Simulation summary

With AK13, we obtain for K2CaH3F (Immm) (+1% biaxial strain in the (001) plane) a calculated bandgap energy of 6.15 eV. Calculations on a BaF$_{2}$(111) [Fm$\bar{3}$m]/CaI$_{2}$(0001) [P$\bar{3}$m1] stack with r²SCAN+rVV10 yield a work of separation W$_{sep}$ of 0.259 J/m^2, a shortest film–substrate distance of 3.64 Å and an interface dipole (ID) of -0.00927 eV. Calculations on D022 TiAl$_{3}$ with r²SCAN+DMFT at 600 K with a fixed double counting yield a percentage of magnetic-ion-derived states at the poorer edge of the DMFT gap E$_{g}$, reported as 0 if E$_{g}$ is zero or set by a wide band of 0.00 %. Calculations on SrLaAg$_{2}$As$_{2}$ (P$\bar{3}$m1) with vdW-DF3-opt2 yield a volume per atom of 24.2 Å^3/atom. With r²SCAN, we obtain for Y2Pd5Au (I4/mmm) an imaginary part of the interband dielectric function at 3 eV of 19 and an imaginary part of the interband dielectric function at 5 eV of 9.0. Calculations on C$_{15}$H$_{19}$ClN$_{2}$OS (P$\bar{1}$) with r²SCAN+rVV10 yield a carbon 2p occupation number per atom of 2.8, a carbon 2p band centre (filled states only, valence band top at zero) of -5.08 eV, a hydrogen 1s occupation number per atom of 0.7, a hydrogen 1s band centre (filled states only, valence band top at zero) of -5.38 eV, an oxygen 2p occupation number per atom of 4.6 and an oxygen 2p band centre (filled states only, valence band top at zero) of -3.39 eV. Calculations on a MoO$_{3}$(100) [Pnma]/La$_{2}$Zr$_{2}$O$_{7}$(110) [Fd$\bar{3}$m] stack with r²SCAN+rVV10 yield a work of separation W$_{sep}$ of 0.31 J/m^2, a shortest film–substrate distance of 2.39 Å and an interface dipole (ID) of 1.01 eV. Calculations on CB electrons in ZnGa$_{2}$Te$_{3}$S (P1) with HSE06 with spin–orbit coupling yield a Seebeck coefficient at 600 K and a carrier concentration of 1e+18 cm⁻³ of -419 μV K⁻¹, a Seebeck coefficient at 600 K and a carrier concentration of 1e+19 cm⁻³ of -233 μV K⁻¹ and a Seebeck coefficient at 600 K and a carrier concentration of 1e+20 cm⁻³ of -118 μV K⁻¹. Calculations on Li3NdBi2S6 (C2/m) with HSE (remark: 4f levels left out) yield a calculated E$_{g}$^dir of 2.90 eV. With r²SCAN, we obtain for Zn$_{3}$Ga$_{4}$Al (R$\bar{3}$m) a σ$_{abs}$/V for a small spherical nanoparticle in water at λ = 400–700 nm of 3.6 μm²/μm³ and a σ$_{abs}$/V for a small spherical nanoparticle in water at λ = 700–1350 nm of 1.2 μm²/μm³. Calculations on Ta substituting for Sc in ScPdSi (P31m) (1 in 9) with GAM yield a mean density of states in a window of roughly ±0.4 eV centred on E$_{F}$ of 0.548 states/eV per atom. With HSE, we obtain for a random substitutional alloy of Cd$_{x}$Mg$_{1-x}$GeAs$_{2}$ (x = 0.25) (I$\bar{4}$2d) a calculated E$_{g}$ bowing factor of 0.08 eV. With r²SCAN+rVV10, we obtain for MnV$_{2}$Te$_{4}$ (Fd$\bar{3}$m) a Mn magnetic moment of 4.18 Bohr magnetons, a V magnetic moment of 2.32 Bohr magnetons and a Te magnetic moment of -0.14 Bohr magnetons. With r²SCAN with HSE06 band edges, we obtain for a Cu interstitial (Cu$_\text{i}$) in UO$_{3}$ (Pm$\bar{3}$m) (remark: further charges may be stable; The perfect crystal gains by a distortion that a defect or a carrier set off in another calculation, so it is probably unstable at 0 K, and these numbers are for the undistorted form) a ZPL for capture of a valence-band hole (initial charge state +1) of 2.02 eV, a lattice reorganization energy λ (h⁺ capture, initial q = +1) of 0.72 eV, an average phonon energy for hole capture in charge state +1 of 63 meV, a classical nonradiative hole-trapping barrier (defect charge +1 before capture) of 0.59 eV, a vertical emission energy for radiative hole capture by the +1 state of 1.30 eV and a 300 K emission peak width (FWHM) for capture of a VBM hole by the +1 charge state of 0.55 eV. With a hybrid's calculation of manganese's light (HSE06 ΔSCF on r²SCAN+U's structure, scaled to measurement), we obtain for scheelite SrWO$_{4}$ (I4$_{1}$/a) an emission energy E$_{em}$ of Mn²⁺ of 2.34 eV. With MS2, we obtain for CaBi$_{2}$S$_{4}$ (I422) a m$_{e}$* of 0.32 mₑ. Calculations on diffusion of interstitial Ar in La$_{2}$O$_{3}$ (P$\bar{3}$m1) (hexagonal, q=0) with r²SCAN yield a barrier to migration along the (0 0 1) plane of 0.78 eV and an E$_{m}$ (3D, upper bound) of 2.40 eV. Calculations on CuAl$_{5}$Se$_{8}$ (C2) with HSE yield a calculated E$_{g}$^dir of 2.27 eV and a calculated E$_{g}$ (with SOC) of 2.25 eV. Calculations on VSbSe$_{3}$ (Pnma) with r²SCAN+rVV10 yield a m$_{e}$* of 1.40 mₑ. With r²SCAN shifted to the HSE06 gap, we obtain for Ag$_{2}$GeS$_{3}$ (Cmc2$_{1}$) a calculated absorption edge offset above E$_{g}$ of 0.19 eV, a direct absorption edge (α = 10 μm⁻¹) of 2.47 eV, a direct optical absorption coefficient α at λ = 589 nm of 4.9 per μm and a photovoltaic efficiency limit of a 0.5 μm film from direct optical transitions of 23.0 %. With r²SCAN, we obtain for Au4In2Sn (R-3m) a width of the photon-energy range with hyperbolic dispersion of 0.00 eV and an average imaginary part of the interband relative permittivity (800–2500 nm) of 71. Calculations on SrVO$_{3}$Cl (Pnma) (absolute temperature 600 K) with r²SCAN yield a phonon thermal conductivity (κ$_{ph}$) of 1.5 W/(m K), a κ$_{lat}$ without phonon-isotope scattering of 1.5 W/(m K), a lattice thermal conductivity at a grain size of 100 nm of 1.5 W/(m K), a phonon thermal diffusivity of 0.61 mm²/s, a heat capacity at constant volume (C$_{v}$) of 2.49 MJ/(m³ K) and an anharmonic phonon line width in % of frequency (heat-capacity-weighted average) of 7.4. Calculations on P63/mmc Mg(0001) on I-42d ZnGeP2(100), fit 3 with r²SCAN+rVV10 with HSE06 band edges (remark: this method failed a lab check: a barrier's change between two metals on one substrate) yield an n-type SBH of 1.03 eV and a p-type SBH of 0.835 eV. With r²SCAN+U, we obtain for NiSnF$_{4}$ (P$\bar{1}$) (absolute temperature 300 K) a cutoff frequency for 50% of the phonon heat transport in 100 nm grains of 65 1/cm and a cutoff frequency for 90% of the phonon heat transport in 100 nm grains of 310 1/cm. With r²SCAN with HSE06 band edges, we obtain for Ni on Cu's site in CuNiSbS3 (P212121) a number of unpaired spins in charge state +1 of 2, a number of unpaired spins in charge state 0 of 1 and a number of unpaired spins in charge state -1 of 0.00. With HSE, we obtain for Tl3Pb2Br8 (C2/m) a calculated spin-resolved band gap (one channel) of 2.76 eV. With r²SCAN, we obtain for AlAs$_{3}$O$_{9}$ (Cc) a largest electro-optic tensor element r$_{ij}$ of 1.23 pm/V, a largest EO figure of merit n³r of 6.37 pm/V and a maximum electro-optic figure of merit n³r/ε (ε along the field) of 0.97 pm/V. Calculations on Sr2Au6ZnSi (R-3m) with r²SCAN yield an imaginary part of the interband dielectric function at 3 eV of 7.6 and an imaginary part of the interband dielectric function at 5 eV of 4.3. Calculations on Zr$_{3}$Ni$_{2}$In$_{3}$ (P$\bar{6}$2m) with r²SCAN yield a shortest Zr–Ni distance of 2.74 Å and a shortest Ni–In distance of 2.82 Å. With PBEsol+DMFT, we obtain for L21 TaCo$_{2}$Ga ((001)-plane biaxial strain: -1.2%) a calculated bandgap energy of 0.00 eV. Calculations on YAg (Cmcm) with r²SCAN, from the Fermi surface yield an average plasma frequency ω$_{p}$ of 3.60 eV. Calculations on hole carriers in InTaO$_{3}$ (C2/m) with HSE06 with spin–orbit coupling yield a Seebeck coefficient at 600 K and a carrier concentration of 1e+18 cm⁻³ of 736 μV K⁻¹, a Seebeck coefficient at 600 K and a carrier concentration of 1e+19 cm⁻³ of 538 μV K⁻¹, a Seebeck coefficient at 600 K and a carrier concentration of 1e+20 cm⁻³ of 339 μV K⁻¹ and a Seebeck coefficient at 600 K and a carrier concentration of 1e+21 cm⁻³ of 140 μV K⁻¹.